* Ir₃PrB₂ in P6/mmm: r2SCAN volume 13.8 Å³/atom; vs expt.: volume 13.60 Å³/atom (diffraction)
* CuGe2As3 in Cc: r2SCAN theoretical VBM–CBM gap 0.00 eV
* PdRu₃Hf₄ in Pmmm: r2SCAN average imaginary part of the interband relative permittivity (800–2500 nm) 30
* BiK₂RbSe₃ in P2₁3: HSE06 theoretical smallest valence-to-conduction band separation at the same k-point 2.99 eV, theoretical E_gap with SO coupling 2.59 eV, theoretical minimum vertical band gap in the presence of SOC 2.61 eV
* C₂₆H₂₆F₆N₈O₆Si in P1̄: HSE06 theoretical VBM–CBM gap 2.90 eV
* WV₂O₈ in P1, Cm order with 50% unlike pairs: HSE06 theoretical VBM–CBM gap 1.49 eV
* SrPo in Fm3̄m, holes: r2SCAN+SOC thermoelectric power at 600 K and a carrier density of 1e+18 cm⁻³ 512 uV/K, thermoelectric power at 600 K and a carrier density of 1e+19 cm⁻³ 317 uV/K, thermoelectric power at 600 K and a carrier density of 1e+20 cm⁻³ 141 uV/K, thermoelectric power at 600 K and a carrier density of 1e+21 cm⁻³ 44 uV/K
* Hf4IrSi in P4/mcc: r2SCAN volume 19.2 Å³/atom